DFT results

r²SCAN gives α-NbPd$_3$ a cell volume per atom of 15.3 Å3/atom. Measurements on it find a volume of 14.90 Å³/atom (diffraction). SCAN predicts that SrMgPt$_2$Sn in I$\bar{4}$m2 has a cell volume per atom of 21.6 Å3/atom.